DFT results

Compound & Symmetry & System & Theory & Remark & Result & measured \\
\hline
K$_{2}$Cd$_{3}$SnP$_{4}$ & No. 8 & - & the study of doping limits (r2SCAN, against HSE06's band edges) & - & E$_{C}$ − E$_{F}$ at the n-type doping limit -0.54 eV; E$_{pin}$(p-type) − E$_{VBM}$ 0.07 eV & - \\
KZnPuBr6 & P-31c & - & r2SCAN+U & - & magnitude of the spin contribution to the plutonium magnetic moment in the presence of SOC 4.65 Bohr magnetons; net spin magnetic moment including spin–orbit interaction 4.86 μB per formula unit & - \\
LaZr$_{9}$O$_{20}$ & No. 1 & - & DFT (r2SCAN) & - & compression modulus 201 GPa & - \\
film of AlAs(110) on DyNiSb(110) & - & - & r2SCAN+rVV10 with HSE06 band edges & 4f levels left out & valence band offset of the film with respect to the substrate -0.762 eV; conduction band offset of the film with respect to the substrate 0.786 eV & - \\
Gd$_{3}$CuAl$_{3}$Ge$_{2}$ & No. 189 & - & DFT (r2SCAN) & - & avg. Bader vol. (Gd) 18.2 Å³; avg. Bader vol. (Cu) 21.3 Å³; avg. Bader vol. (Al) 15.9 Å³; avg. Bader vol. (Ge) 28.4 Å³ & - \\
LaMnF6 & Cmcm & - & r2SCAN+U & - & total magnetic moment per atom 0.00 Bohr magnetons per atom & - \\
AgV2F12 & P-1 & - & r2SCAN+rVV10 & - & number of electrons in occupied 4d states per Ag atom 9.2; VBM-referenced center of mass of the occupied Ag 4d partial DOS -1.97 eV; number of electrons in occupied 3d states per V atom 2.6; VBM-referenced center of mass of the occupied V 3d partial DOS -4.76 eV; number of electrons in occupied 2p states per F atom 5.4; VBM-referenced center of mass of the occupied F 2p partial DOS -3.14 eV & - \\
RuNiCu$_{2}$ & No. 160 & - & HSE03 & doubtful: the cells may be in different spin or electronic states, so their differences needn't come from the stated change & density of states within about 0.2 eV of the Fermi energy 0.589 states/eV per atom & - \\
NbVCTe$_{2}$ & No. 156 & - & r2SCAN+rVV10 & - & compression modulus 62 GPa & - \\
CaMg$_{3}$Nb$_{5}$ & No. 8 & - & DFT (r2SCAN) & - & calculated VBM–CBM gap 0.00 eV & - \\
CuGePS & No. 160 & 300 K & DFT (r2SCAN) & - & 100 × F$_{cubic}$/F$_{harmonic}$ at classical thermal displacements 17; percentage share of four-phonon interactions in the scattering of heat-conducting phonons 12; Wigner coherence term as a percentage of total κ$_{L}$ 0.00 & - \\
Ba$_{2}$In$_{3}$Sn & No. 8 & - & DFT (r2SCAN) & - & second-order elastic constant C$_{46}$ 0.4 GPa & - \\
CdO(100) covered by Os(0001), fit 2 & - & - & r2SCAN+rVV10 & this method failed a lab check: work of separation & ideal work of separation (W$_{sep}$) 1.62 J/m^2 & - \\
CsBa2Br5 & P21/c & at 300 K & r2SCAN+rVV10 & - & lattice thermal conductivity κ$_{L}$ of an individual 100 nm crystallite along the a axis 0.40 W/mK; lattice thermal conductivity along the b axis within a single 100 nm grain 0.46 W/mK; lattice thermal conductivity along the c axis within a single 100 nm grain 0.40 W/mK & - \\
B20 CoSi & P213 & -1.2% uniaxial strain along [110] & HSE12s & - & ΔE vs. the undeformed cell 1.318 meV/atom; uniaxial stress (tension positive) -4.066 GPa & - \\
CaOs$_{2}$O$_{6}$ & No. 162 & - & DFT (r2SCAN) & - & energy above the convex hull 6 meV/atom; crystal binding energy relative to isolated atoms 5.59 eV per atom; calculated density 7.40 g/cc; ΔH$_{f}$ (incl. SOC) -1.666 eV per atom & - \\
VFePd$_{2}$ & No. 123 & - & r2SCAN with spin–orbit coupling & - & MAE density -0.53 MJ/m³; MCA energy -0.092 meV per magnetic atom; spin-only saturation magnetization μ₀M_s 0.15 T & - \\
Cs$_{2}$Te$_{3}$ & No. 36 & temperature: 300 & Boltzmann equation in PET-MAD, on a structure that the potential relaxed and DFT didn't & - & mode-averaged relative phonon linewidth ⟨Γ/ω⟩ (MLFF + BTE, 300 K) 5.19 % & - \\
BiTeI & No. 156 & - & PBEsol, harmonic, on the crystal relaxed again in that & without LO-TO splitting & top zone-centre optical mode 150 cm⁻¹ & highest zone-centre phonon 150 cm⁻¹ (trigonal layered ambient-pressure phase, single crystal, polarised Raman spectroscopy) \\
Cs$_{4}$FeRuO$_{6}$ & No. 5 & - & r2SCAN+U & - & V/N 20.1 Å³ per atom & - \\
Ca$_{3}$YRh$_{8}$ & No. 160 & - & DFT (r2SCAN) & metallic, and in good metals electrons carry most of the heat & bulk modulus divided by modulus of rigidity 2.51; compressional wave velocity 5.21 km/s; v$_{t}$ 2.66 km/s; v$_{m}$ 2.98 km/s; T$_{D}$ 341 K; minimum lattice thermal conductivity κ$_{min}$ 0.87 W/mK & - \\
C$_{6}$H$_{6}$N$_{4}$O$_{4}$ & No. 2 & - & r2SCAN+rVV10 & - & energy offset between the first and second valence bands 0.07 eV & - \\
RuBr$_{3}$ & No. 193 & - & r2SCAN+rVV10 & - & Ru root mean square displacement (1D RMSD) at 0 K 0.039 angstrom; Br root mean square displacement (1D RMSD) at 0 K 0.048 angstrom & - \\
MgIn(BO$_{3}$)$_{2}$ & No. 148 & - & DFT (r2SCAN) & - & number of electrons in occupied 5s states per In atom 0.5; barycentre of the filled part of the In 5s band referenced to the Fermi energy -5.48 eV; number of electrons in occupied 5p states per In atom 0.7; barycentre of the filled part of the In 5p band referenced to the Fermi energy -3.94 eV; number of electrons in occupied 2p states per B atom 1.0; barycentre of the filled part of the B 2p band referenced to the Fermi energy -4.31 eV & - \\